rhombohedral Bi, biaxially strained by +0.8% in the (11-20) plane by PBEsol => atomic volume 34.8 Å³ per atom; vs expt.: unstrained Bi (R-3m): volume 35.38 Å³/atom (diffraction)
Ba1 In1 O6 Sb1 Sr1 [F-43m] by r²SCAN => atomic volume 13.9 Å³ per atom
Ba1 Mn1 Se3 [C2/c] by r2SCAN+rVV10 => atomic volume 25.1 Å³ per atom
thortveitite-type Cr2P2O7 by r2SCAN+U => atomic volume 11.7 Å³ per atom; vs expt.: Cr2P2O7 (C2/c): volume 11.83 Å³/atom (140 K, diffraction)
Pt12 Sn3 Ta1 [P4/mmm] by r²SCAN => atomic volume 16.2 Å³ per atom
Cr5 Hf1 Nb6 Se18 [P-31m] by r²SCAN => atomic volume 20.6 Å³ per atom
As2 C3 Sc8 [C2/m] by r²SCAN => atomic volume 19.3 Å³ per atom
Hf4 P1 Zn1 [I422] by r²SCAN => atomic volume 18.5 Å³ per atom
Ag1 Mo1 Rh1 [Imm2] by PBEsol => atomic volume 14.9 Å³ per atom
Hg1 Se1 Te1 Zn1 [R3m] by LDA => atomic volume 27.2 Å³ per atom
Pt6 Sn1 Ti1 [P4/mmm] by HSE12s+SOC => atomic volume 15.4 Å³ per atom
alpha-Si3N4 by r²SCAN => atomic volume 10.4 Å³ per atom; vs expt.: volume 10.49 Å³/atom (diffraction)
Bi2 Mn1 O6 Y1 [P1] by r2SCAN+U => atomic volume 14.5 Å³ per atom
In4Al2N3As3 [P3m1] by MACE-MPA-0 (machine-learned potential) => atomic volume 20.0 Å³ per atom
Ba1 F1 Sb1 Se2 [P-1] by r2SCAN+rVV10 => atomic volume 27.1 Å³ per atom; vs expt.: volume 26.88 Å³/atom (293 K, diffraction)
Bi2 Cl4 S1 [Ima2] by r2SCAN+D4 => atomic volume 29.9 Å³ per atom
Ge1 Sc3 Se2 [Immm], uniaxial strain ∥ [100]: +3% by TM => atomic volume 20.6 Å³ per atom
B1 Cu2 Ga1 Te4 [I-4], uniaxial strain ∥ [100]: +1% by r2SCAN+D4 => atomic volume 24.2 Å³ per atom
C1 Hf2 N3 Zr2 [P3m1] by r2SCAN+SOC => atomic volume 12.1 Å³ per atom
Mg4 Pd1 Rh1 Si2 [P-6m2] by r²SCAN => atomic volume 16.9 Å³ per atom
Sc2AlIn [Fm-3m] by HSE06 => atomic volume 20.8 Å³ per atom
C11H9CuN2O6P [P-1] by r2SCAN+rVV10 => atomic volume 9.7 Å³ per atom
Bi4 Co1 Fe3 O12 [P1] by r2SCAN+U => atomic volume 13.5 Å³ per atom
L11 PtAg by r²SCAN => atomic volume 16.0 Å³ per atom
Hg1 I1 In1 Te1 [P3m1] by HSE06+D3(BJ) => atomic volume 34.7 Å³ per atom
hexagonal CdSe by HSE06 => atomic volume 29.0 Å³ per atom; vs expt.: volume 28.05 Å³/atom (diffraction)
Ag1 Bi1 F4 [P4/mmm] by PBEsol => atomic volume 15.0 Å³ per atom
Mg3 Ni2 [P4/mbm] by r²SCAN => atomic volume 16.0 Å³ per atom
LuPtAu2 [Pmmn] by r²SCAN => atomic volume 18.2 Å³ per atom
CsCl-type MnRh, biaxially strained by +0.8% in the (110) plane by CHGNet 0.3.0 (machine-learned potential) => atomic volume 14.1 Å³ per atom; vs expt.: unstrained MnRh (Pm-3m): volume 14.10 Å³/atom (diffraction)
Hg4 Pd1 [Im-3m] by r2SCAN+rVV10 => atomic volume 24.2 Å³ per atom
C20H56Br [Pm] by r2SCAN+rVV10 => atomic volume 9.5 Å³ per atom